{"formula": "BaZrO3", "sg": "Imma", "xc": "r2SCAN", "isochoric heat capacity (50 K) [J/(mol K)]": 24.5, "isochoric heat capacity (100 K) [J/(mol K)]": 55.5, "isochoric heat capacity (200 K) [J/(mol K)]": 89.0, "isochoric heat capacity (298 K) [J/(mol K)]": 104.0, "isochoric heat capacity (600 K) [J/(mol K)]": 118.5, "isochoric heat capacity (1000 K) [J/(mol K)]": 122.5, "experiment": "BaZrO3 (Pm-3m): heat capacity = 101.7 J/(mol K) (powder, 298.15 K, drop calorimetry)"}
{"formula": "Rb2Zn3O4", "sg": "C2/c, no. 15", "xc": "r2SCAN", "isochoric heat capacity (50 K) [J/(mol K)]": 53.1, "isochoric heat capacity (100 K) [J/(mol K)]": 108.0, "isochoric heat capacity (200 K) [J/(mol K)]": 167.4, "isochoric heat capacity (298 K) [J/(mol K)]": 192.6, "isochoric heat capacity (600 K) [J/(mol K)]": 215.1, "isochoric heat capacity (1000 K) [J/(mol K)]": 221.4}
{"formula": "CaNiCu4", "sg": "P-6m2, no. 187", "xc": "r2SCAN", "energy above hull [meV/atom]": 0.0, "cohesive energy [eV/atom]": 3.83, "states at Fermi level [per eV per atom]": 0.34, "unenhanced Sommerfeld coefficient [mJ/(mol K²)]": 4.74, "density [g/cm³]": 6.81}
{"formula": "NaClO4·2H2O", "sg": "P-1, no. 2", "xc": "r²SCAN+rVV10", "vibrational entropy (50 K) [J/(mol K)]": 30, "vibrational entropy (100 K) [J/(mol K)]": 77, "vibrational entropy (200 K) [J/(mol K)]": 156, "vibrational entropy (298 K) [J/(mol K)]": 221, "vibrational entropy (600 K) [J/(mol K)]": 364, "vibrational entropy (1000 K) [J/(mol K)]": 487}
{"formula": "MgPd2Al", "sg": "P4/mmm, no. 123", "xc": "r2SCAN", "energy above hull [meV/atom]": 0.0, "cohesive energy [eV/atom]": 4.21, "states at Fermi level [per eV per atom]": 0.35, "unenhanced Sommerfeld coefficient [mJ/(mol K²)]": 3.32, "density [g/cm³]": 7.31}
{"formula": "Ta14NbRh", "sg": "Cmmm, no. 65", "xc": "r2SCAN", "energy above hull [meV/atom]": 15, "cohesive energy [eV/atom]": 7.79, "states at Fermi level [per eV per atom]": 1.01, "unenhanced Sommerfeld coefficient [mJ/(mol K²)]": 38.1, "density [g/cm³]": 16.01, "formation energy with spin-orbit coupling [eV/atom]": -0.088}
{"formula": "SrScAu2Ga2", "sg": "P-3m1", "xc": "r2SCAN", "energy above hull [meV/atom]": 0.0, "cohesive energy [eV/atom]": 3.87, "states at Fermi level [per eV per atom]": 0.43, "unenhanced Sommerfeld coefficient [mJ/(mol K²)]": 6.06, "density [g/cm³]": 8.52, "formation energy with spin-orbit coupling [eV/atom]": -0.835}
{"formula": "trinickel phosphide", "sg": "Cmcm, no. 63", "xc": "r2SCAN", "electron phonon coupling lambda": 0.17, "three lowest branches share of lambda [%]": 29, "superconducting temperature [K]": 0.00, "superconducting temperature anisotropic [K]": 0.00, "Sommerfeld coefficient with phonon enhancement [mJ/(K² mol of formula units)]": 4.3, "states of both spins at Fermi level [per eV per atom]": 0.39, "experiment": "Ni3P (I-4): Sommerfeld coefficient = 5.76 mJ/(mol K²) (single crystal)"}
{"formula": "barium yttrium niobate (Ba2YNbO6)", "sg": "I4/m, no. 87", "xc": "r2SCAN", "vibrational entropy (50 K) [J/(mol K)]": 25, "vibrational entropy (100 K) [J/(mol K)]": 81, "vibrational entropy (200 K) [J/(mol K)]": 182, "vibrational entropy (298 K) [J/(mol K)]": 259, "vibrational entropy (600 K) [J/(mol K)]": 417, "vibrational entropy (1000 K) [J/(mol K)]": 540}
{"formula": "YW3B4", "sg": "Pmm2, no. 25", "xc": "r2SCAN", "energy above hull [meV/atom]": 94, "cohesive energy [eV/atom]": 6.99, "states at Fermi level [per eV per atom]": 0.31, "unenhanced Sommerfeld coefficient [mJ/(mol K²)]": 5.84, "density [g/cm³]": 12.06, "formation energy with spin-orbit coupling [eV/atom]": -0.371}
{"formula": "AgZr3S6", "sg": "R-3, no. 148", "xc": "r2SCAN", "energy above hull [meV/atom]": 39, "cohesive energy [eV/atom]": 5.34, "states at Fermi level [per eV per atom]": 0.32, "unenhanced Sommerfeld coefficient [mJ/(mol K²)]": 7.6, "density [g/cm³]": 4.28}
{"formula": "FeIr2Co", "sg": "Pmmn, no. 59", "xc": "PBEsol+DMFT", "electronic heat capacity coefficient γ [mJ/(mol K²)]": 34.136}
{"formula": "TmCuW2O8", "sg": "P2/c, no. 13", "xc": "r2SCAN", "isochoric heat capacity (50 K) [J/(mol K)]": 49, "isochoric heat capacity (100 K) [J/(mol K)]": 107, "isochoric heat capacity (200 K) [J/(mol K)]": 184, "isochoric heat capacity (298 K) [J/(mol K)]": 227, "isochoric heat capacity (600 K) [J/(mol K)]": 275, "isochoric heat capacity (1000 K) [J/(mol K)]": 290}
{"formula": "V3Mn4Si", "sg": "R-3m", "case": "-2% uniaxial strain along [1-100]", "xc": "PBEsol+DMFT", "electronic heat capacity coefficient γ [mJ/(mol K²)]": 25.648}
{"formula": "Mg3Pt4In4", "sg": "Immm", "xc": "r2SCAN", "energy above hull [meV/atom]": 96, "cohesive energy [eV/atom]": 4.02, "states at Fermi level [per eV per atom]": 0.36, "unenhanced Sommerfeld coefficient [mJ/(mol K²)]": 9.5, "density [g/cm³]": 10.5, "formation energy with spin-orbit coupling [eV/atom]": -0.590}
{"formula": "Na5Be2BF12", "sg": "I4_1/acd, no. 142", "case": "element: Na", "xc": "a learned potential, harmonic, on a structure that the potential relaxed and DFT didn't", "ratio of the lowest phonon gap's upper edge to its lower (1 if there is no gap) by a learned potential": 1.07, "zero-point energy by a learned potential [meV per atom]": 67.0, "vibrational entropy at 298 K by a learned potential [J/(mol K)]": 432, "mean frequency of Na's vibrations by a learned potential [cm⁻¹]": 194, "root-mean-square displacement of Na along one axis at 298 K by a learned potential [Å]": 0.128}
{"formula": "BaGaN", "sg": "Pmma, no. 51", "xc": "r²SCAN+rVV10", "energy above hull [meV/atom]": 38, "cohesive energy [eV/atom]": 4.05, "states at Fermi level [per eV per atom]": 0.16, "unenhanced Sommerfeld coefficient [mJ/(mol K²)]": 1.11, "density [g/cm³]": 5.41}
{"formula": "Mg8Rh", "sg": "I4/mmm, no. 139", "xc": "r2SCAN", "energy above hull [meV/atom]": 65, "cohesive energy [eV/atom]": 2.24, "states at Fermi level [per eV per atom]": 0.31, "unenhanced Sommerfeld coefficient [mJ/(mol K²)]": 6.57, "density [g/cm³]": 2.72}
{"formula": "Sr2PdHfO6", "sg": "P21/c", "xc": "r2SCAN", "vibrational entropy (50 K) [J/(mol K)]": 15, "vibrational entropy (100 K) [J/(mol K)]": 60, "vibrational entropy (200 K) [J/(mol K)]": 152, "vibrational entropy (298 K) [J/(mol K)]": 225, "vibrational entropy (600 K) [J/(mol K)]": 379, "vibrational entropy (1000 K) [J/(mol K)]": 501}
{"formula": "Cu2SiSeS2", "sg": "Imm2, no. 44", "xc": "r2SCAN", "vibrational entropy (50 K) [J/(mol K)]": 21.0, "vibrational entropy (100 K) [J/(mol K)]": 61.8, "vibrational entropy (200 K) [J/(mol K)]": 130.8, "vibrational entropy (298 K) [J/(mol K)]": 181.2, "vibrational entropy (600 K) [J/(mol K)]": 279.0, "vibrational entropy (1000 K) [J/(mol K)]": 354.0}
{"formula": "La2Pd2Si", "sg": "C2/c, no. 15", "xc": "r2SCAN", "energy above hull [meV/atom]": 66, "cohesive energy [eV/atom]": 5.01, "states at Fermi level [per eV per atom]": 0.31, "unenhanced Sommerfeld coefficient [mJ/(mol K²)]": 3.65, "density [g/cm³]": 7.76}
{"formula": "Ni2Pd3", "sg": "P-3m1", "case": "double counting: fixed, bands: r2scan, kelvin: 600", "xc": "r²SCAN+DMFT at 600 K with a fixed double counting", "magnetic ions' share of the states at the poorer edge of the gap by DMFT, taken as 0 if there is no gap or a wide band sets it [%]": 0.00, "electronic heat capacity coefficient by DMFT [mJ/(mol K²)]": 75.5}
{"formula": "YZrAs", "sg": "I4/mmm, no. 139", "xc": "r2SCAN", "energy above hull [meV/atom]": 76, "cohesive energy [eV/atom]": 5.36, "states at Fermi level [per eV per atom]": 0.80, "unenhanced Sommerfeld coefficient [mJ/(mol K²)]": 5.64, "density [g/cm³]": 6.36}
{"formula": "GaAlSbAs", "sg": "R3m, no. 160", "xc": "r²SCAN+rVV10, harmonic", "top of the phonon spectrum by r2SCAN [cm⁻¹]": 374, "vibrational entropy at 298 K by r2SCAN [J/(mol K)]": 131.2, "most imaginary phonon (negative, or 0 if there is none) by r2SCAN [cm⁻¹]": 0, "root-mean-square displacement of Sb along one axis at 0 K by r2SCAN [Å]": 0.0389, "mean frequency of Sb's vibrations by r2SCAN [cm⁻¹]": 129, "mean force constant of Sb by r2SCAN [N/m]": 171}
{"formula": "NbW3Se7Te", "sg": "P3m1, no. 156", "xc": "PBEsol+DMFT", "electronic heat capacity coefficient γ [mJ/(mol K²)]": 8.24}
{"formula": "CoAgCu3", "sg": "R3m", "xc": "PBEsol+DMFT", "electronic heat capacity coefficient γ [mJ/(mol K²)]": 48.515}
{"formula": "Ni2AuCu", "sg": "P4/mmm, no. 123", "xc": "PBEsol+DMFT", "electronic heat capacity coefficient γ [mJ/(mol K²)]": 37.884}
{"formula": "Hf2PdSb", "sg": "P2_1/m, no. 11", "xc": "r2SCAN", "energy above hull [meV/atom]": 80, "cohesive energy [eV/atom]": 5.43, "states at Fermi level [per eV per atom]": 0.55, "unenhanced Sommerfeld coefficient [mJ/(mol K²)]": 5.20, "density [g/cm³]": 11.75, "formation energy with spin-orbit coupling [eV/atom]": -0.592}
{"formula": "La6FeAg2", "sg": "P2_1/c, no. 14", "xc": "r2SCAN", "energy above hull [meV/atom]": 97, "cohesive energy [eV/atom]": 3.80, "states at Fermi level [per eV per atom]": 1.07, "unenhanced Sommerfeld coefficient [mJ/(mol K²)]": 22.77, "density [g/cm³]": 6.49}
{"formula": "LaNbSi3", "sg": "P63/mmc", "xc": "PBEsol+DMFT", "electronic heat capacity coefficient γ [mJ/(mol K²)]": 6.525}
{"formula": "ZrOTe", "sg": "P4/nmm, no. 129", "xc": "r²SCAN+rVV10, harmonic", "ratio of the lowest phonon gap's upper edge to its lower (1 if there is no gap) by r2SCAN": 1.07, "zero-point energy by r2SCAN [meV per atom]": 45.6, "vibrational entropy at 298 K by r2SCAN [J/(mol K)]": 85.2}
{"formula": "EuRu2Ge2", "sg": "I4/mmm", "xc": "r2SCAN", "energy above hull [meV/atom]": 0.0, "cohesive energy [eV/atom]": 5.11, "states at Fermi level [per eV per atom]": 0.73, "unenhanced Sommerfeld coefficient [mJ/(mol K²)]": 8.65, "density [g/cm³]": 8.96}